DFT results

- 3R-MoTe2 (space group R3m, #160), -1.5% biaxial strain in the (0001) plane: DFT-LDA average volume per atom 23.8 Å³/atom [expt.: unstrained MoTe2 (P63/mmc): volume 24.96 Å³/atom (diffraction)]